DFT (r2SCAN) predicts that NbPtZn (Immm, no. 71) has a mean Bader atomic volume of niobium of 13.8 Å3, a mean Bader atomic volume of platinum of 20.1 Å3 and a mean Bader atomic volume of zinc of 12.0 Å3. r2SCAN+rVV10 predicts that InSe (C2/m) has an E_exf of 22.4 meV/Å², an energy per atom required to isolate a layer from the bulk of 135 meV atom⁻¹, an exfoliation energy of the unrelaxed monolayer of 28.5 meV/Å² and a single-layer ionisation potential of 5.68 eV. DFT (r2SCAN) predicts that Cu2O (Cmcm) has an atomic volume of 13 Å^3/atom. As measured, Cu2O (Pn-3m) has a volume of 12.97 Å³/atom (diffraction). DFT (r2SCAN) gives Ga2Al4P3Bi3 (P-4m2, no. 115) (remark: doubtful: the gap is so narrow that the bands may be inverted) a hole effective mass (harmonic mean over directions) of 0.097 m_0. r2SCAN+rVV10 with HSE06 band edges gives a K vacancy in RbKS (Pnma, no. 62) (remark: further charges may be stable) a number of unpaired electrons in the 0 charge state of 1 and a number of unpaired electrons in the -1 charge state of 0.00. DFT (r2SCAN) gives Y5Mg5Fe4Al12Si6 (P4/mmm) a 3p-projected electron count per Si site in the occupied bands of 3.0 and a barycentre of the filled part of the Si 3p band referenced to the Fermi energy of -3.87 eV. r2SCAN+rVV10 with HSE06 band edges gives I4/mmm La2O2Te(101) on P-4m2 AlGaAs2(100) [zincblende (110)] a valence band discontinuity ΔEv (positive if higher in La2O2Te) of 0.587 eV and a conduction band discontinuity ΔEc (positive if higher in La2O2Te) of 1.45 eV. r2SCAN+rVV10 predicts that P63/mmc Ti3SiC2(0001) on Pnma Ca2Si(001) has a shortest film–substrate distance of 2.35 Å and an interface dipole (ID) of 2.34 eV. DFT (r2SCAN) gives NdRu4P12 (Im-3) a bulk modulus B of 175 GPa. r2SCAN with HSE06 band edges gives Co on Cu's site in La3CuO2S3 (Pnma) (remark: further charges may be stable) a FWHM at 300 K of the luminescence from hole capture by a centre of charge 0 of 0.34 eV. hybrid DFT (HSE06) predicts that SrIrCl6 (C2/c) has a computed band gap of 0.8 eV. DFT (r2SCAN) gives Ba2Pd6ZnP (R-3m) a mean interband ε″ (800–2500 nm) of 24. DFT (r2SCAN) predicts that Ca2MgIr4Ge3 (P-4m2, no. 115) has a worst-axis ρ0λ of 22.8 ×10⁻¹⁶ Ω m². r2SCAN+rVV10 shifted to the HSE06 gap predicts that Na2TmYTe4 (P2/m, no. 10) has a RI (long-wavelength limit) of 2.60, an optical dielectric constant of 6.77, a real part of the complex refractive index at 589 nm of 2.91, a long-wavelength refractive-index anisotropy of 0.166, a refractive-index anisotropy at 589 nm of 0.297 and a lowest photon energy with direct absorption coefficient α_dir ≥ 1 μm⁻¹ of 2.90 eV. DFT (r2SCAN) gives SnSb11 (P3m1, no. 156) a length of lattice vector a of 4.311 Å and a lattice parameter c of 23.35 Å. DFT (r2SCAN) predicts that HfCuGeSi (P4/nmm) has an atomic volume of 16 Å^3/atom. r2SCAN with HSE06 band edges predicts that a Sc self-interstitial in wolframite-type scandium orthotantalate (under the most favorable growth conditions for the defect) has a defect formation energy at mid-gap of -0.05 eV. DFT (r2SCAN) predicts that MoP2 (Cmc21) (-2% biaxial strain in the (100) plane) has a length of lattice vector a of 3.206 Å, a lattice constant b of 10.97 Å, a lattice parameter c of 4.900 Å, a crystallographic density Dx of 6.084 g cm⁻³, an average nearest-neighbour interatomic distance of 2.243 Å and a min. Mo–1NN distance of 2.459 Å. As measured, MoP2 (Cmc21) has a = 3.145, b = 11.184, c = 4.984 Å (X-ray powder diffraction, on the paper's own axes). DFT (r2SCAN) gives K3Sr5Ge4Ta4O24 (P-6m2) an atomic volume of 12 Å^3/atom. r2SCAN+rVV10 predicts that the 121Sb Mössbauer effect in Sb2AsSe (Cm, no. 8) has a mean IS (vs. InSb) of -4.30 mm/s. DFT (r2SCAN) predicts that Mg2ScTaN4 (P2/m, no. 10) has a bulk modulus B of 202 GPa. r2SCAN + spin-orbit coupling predicts that holes in elpasolite-type (NH4)2NaInF6 (remark: The holes are so heavy that they may hop rather than move in bands, which the calculation assumes) has a thermoelectric power (TEP) at 900 K with doping of 1e+18 per cubic centimetre of 957 uV/K, a thermoelectric power (TEP) at 900 K with doping of 1e+19 per cubic centimetre of 759 uV/K, a thermoelectric power (TEP) at 900 K with doping of 1e+20 per cubic centimetre of 560 uV/K and a thermoelectric power (TEP) at 900 K with doping of 1e+21 per cubic centimetre of 362 uV/K. v2-sregTM gives the (100) surface of SrRuNiSi2 (I-4m2) (8.0 Å film) an electronic density of states near the Fermi level (within about 0.2 eV) of 0.371 states/eV per atom. DFT (r2SCAN) gives TiNb2C3 (Immm, no. 71) a computed band gap of 0.0 eV.